Computed values

With DFT (r2SCAN), we obtain for the lead yttrium sulfide PbY2S4 (space group Cmcm) a net moment of 0.00 μB per atom.
With hybrid DFT (HSE06), we obtain for Ca on Hf's site next to Ta on Hf's site in monoclinic HfO2 (space group P21/c) a net spin moment (charge -1) of 0 μB, a net spin moment (charge -2) of 1 μB and a net spin moment (charge -3) of 2 μB.
When MnSi (P213) is measured, the plasma energy is 2.3 eV (infrared optical conductivity). Calculations on B20 MnSi (space group P213) with DFT (r2SCAN) yield a plasma frequency of 2.83 eV, a rms Fermi velocity of 3.79 ×10⁵ m/s, a resistivity times mean free path of 24.0 ×10⁻¹⁶ Ω m² and a spin polarisation of current of -79 %.
Calculations on YRh2Ga2 intermetallic (space group I4/mmm) with DFT (r2SCAN) yield a states at the Fermi level of 0.43 per eV per atom.
Calculations on Sn2La6SbSe3 (space group C2/m) with r2SCAN+rVV10 yield an energy of formation of -1.70 eV per atom.
Calculations on BiMg2O6P (space group Pnma) with r2SCAN shifted to the HSE06 gap yield a refractive index at long wavelengths of 1.83, an electronic permittivity of 3.37, a refractive index at 589 nm of 1.87, a birefringence at long wavelengths of 0.063, a birefringence at 589 nm of 0.072 and a Abbe number of 37.
With r2SCAN+U, we obtain for YCrF5 (space group P21/c) a mean spins with what they induce (Cr) of 4 μB.
With r2SCAN with spin–orbit coupling, we obtain for Ba2AgBi intermetallic (space group Fm-3m) (remark: The undoped crystal's own electrons and holes change the coefficient by 10 μV/K or more up to 10¹⁸ per cm³ at 300 K, up to 10¹⁹ at 600 K and up to 10²⁰ at 900 K, and the second set's often at heavier doping and lower temperature too. Those values, of which some even have their sign reversed, hang on the gap, and on giving electrons and holes the same relaxation time. r2SCAN usually makes a gap too narrow. HSE06 gives these bands a gap of 0.23 eV) a undoped Seebeck coefficient (300 K) of -47 μV/K, a undoped Seebeck coefficient (600 K) of -33 μV/K and a undoped Seebeck coefficient (900 K) of -13 μV/K.
With DFT (r2SCAN), we obtain for the magnesium iridium antimonide MgIrSb (space group F-43m) a mean Bader charge (Mg) of 1.61 e, a mean Bader charge (Ir) of -1.79 e and a mean Bader charge (Sb) of 0.19 e.
Calculations on ordered Hf1.5Zr0.5N (space group P-3m1) with DFT (r2SCAN) yield an absorption of a small sphere in water (400 to 700 nm) of 17 μm²/μm³ and an absorption of a small sphere in water (700 to 1350 nm) of 7.1 μm²/μm³.
With r2SCAN+rVV10, we obtain for the lead tin bromide Pb3SnBr8 (space group R-3m) a hole mass (in the ab plane) of 2.7 m_e and a hole mass (along c) of 1.7 m_e.
With DFT (r2SCAN), we obtain for the potassium sodium hafnium fluoride KNa2HfF8 (space group P2/m) a net moment of 0.00 μB per atom.
With r2SCAN+rVV10 shifted to the HSE06 gap, we obtain for In2TlBr2Cl (space group I4/mmm) a theoretical onset above band gap of 0.02 eV, an onset of direct absorption at 10 per μm of 2.82 eV, a direct absorption at 589 nm of 4.4 per μm and an efficiency of an ideal solar cell 0.5 μm thick by direct absorption of 27.8 %.
Calculations on the sodium silver gold sulfide Na3Ag2AuS3 (space group Cmcm) with DFT (r2SCAN) (remark: without LO-TO splitting) yield a top optical phonon of 339 cm⁻¹.
With r2SCAN with HSE06 band edges, we obtain for a Mg atom occupying an Al lattice site (MgAl) in strontium dialuminate (space group C2/c) (crystallographic site 8f, atomic coordinates (0.12, 0.44, 0.77)) a unpaired electrons (charge 0) of 1 and a unpaired electrons (charge -1) of 0.00.
With r2SCAN+rVV10, we obtain for Sr2GaBi5 (space group I4mm) a mean Bader charge (Sr) of 1.35 e, a mean Bader charge (Ga) of -0.23 e and a mean Bader charge (Bi) of -0.49 e.
With r2SCAN+rVV10, we obtain for GaGeAsS (space group P3m1) an energy above hull of 42 meV/atom, a cohesive energy of 3.70 eV/atom and a density of 4.49 g/cm³.
Calculations on Mo2RuNi (space group Cmmm) with DFT (r2SCAN) yield an energy of formation of 0.05 eV per atom.
Calculations on C16H15N3O3S (space group P-1) with r2SCAN+rVV10 shifted to the HSE06 gap yield a refractive index at 589 nm (at 45° from b) of 1.59, a refractive index at 589 nm (nearly perpendicular to the bc plane) of 1.94 and a refractive index at 589 nm (at 37° from c) of 2.59.
Experimentally, unstrained Mn4Si7 (P-4c2) has a volume of 12.16 Å³/atom (diffraction). Calculations on Mn4Si7 (space group P-4c2) (-1.6% uniaxial strain along [001]) with PET-OMAD-S (machine-learned potential) yield a volume of 11.5 Å³ per atom.
With r2SCAN with spin–orbit coupling, we obtain for the rubidium sodium rhenium oxide Rb2Na3ReO6 (space group C2/m) a valence spin splitting of 0.00 meV, a valence spin splitting coefficient α of 0.00 eV Å, a conduction spin splitting of 0.00 meV and a conduction spin splitting coefficient α of 0.00 eV Å.
With PET-MAD-S 1.6 (machine-learned potential), we obtain for GaAl2BAs4 (space group P3m1) a shear modulus (Hill average) of 48.82 GPa, a Young's modulus (Hill average) of 121.1 GPa, an elastic constant C11 of 141.5 GPa, an elastic constant C12 of 48.27 GPa, an elastic constant C13 of 32.80 GPa and an elastic constant C33 of 192.4 GPa.
Calculations on lithium metathiogermanate (space group Cc) with MACE-MPA-0 (machine-learned potential) (remark: without LO-TO splitting) yield a top optical phonon of 398 cm⁻¹.
Calculations on AlGa3SbAs3 (space group P3m1) with optB88-vdW (remark: without LO-TO splitting) yield a top optical phonon of 345 cm⁻¹.
Calculations on marcasite-type ruthenium diphosphide (space group Pnnm) (temp. 300 K) with DFT (r2SCAN) yield a lattice thermal conductivity (a) of 40 W/(m K), a lattice thermal conductivity (b) of 40 W/(m K) and a lattice thermal conductivity (c) of 41 W/(m K).
Calculations on the yttrium bismuth protactinium oxide Y2BiPaO8 (space group P2/m) with DFT (r2SCAN) yield an energy above hull of 77 meV/atom, a cohesive energy of 6.34 eV/atom, a density of 7.96 g/cm³ and a formation energy with spin-orbit coupling of -3.005 eV/atom.
Calculations on the (111) surface of rock-salt CsH (space group Fm-3m) (ending in half a plane of H over Cs, from the bulk band edges) with hybrid DFT (HSE06) yield a surface ionization energy of 4.71 eV.
Calculations on a (10-17) slab of molysite (iron trichloride) (top layer Cl, then Fe) with r2SCAN+U+rVV10 yield a surface energy of 0.22 J/m².
With r2SCAN+rVV10, we obtain for the Re(0001)/WSe2 monolayer contact a unrelaxed work of separation of 1.15 J/m², a spacing of 2.58 Å, a work function of the contact of 5.08 eV and a change of vacuum level on adding the sheet of -0.924 eV.
With r2SCAN+rVV10, we obtain for the gallium bismuth arsenide Ga4Bi3As (space group R3m) an interband ε2 (0.5 eV) of 7.9, an interband ε2 (0.75 eV) of 5.5, an interband ε2 (1 eV) of 8.7, an interband ε2 (1.25 eV) of 17, an interband ε2 (1.5 eV) of 20 and an interband ε2 (2 eV) of 14.
Calculations on BaY4In5 (space group P4/mmm) with DFT (r2SCAN) yield a shear modulus of 20.2 GPa, a Young's modulus of 53.5 GPa, a Poisson ratio of 0.32, a density of 6.20 g/cm³, a hydrostatic bulk modulus of 50.6 GPa and a universal anisotropy index of 7.1.
With DFT (r2SCAN), we obtain for the molybdenum iridium platinum boride Mo2Ir2PtB5 (space group Imm2) an absorption of a small sphere in water (400 to 700 nm) of 12 μm²/μm³ and an absorption of a small sphere in water (700 to 1350 nm) of 4.9 μm²/μm³.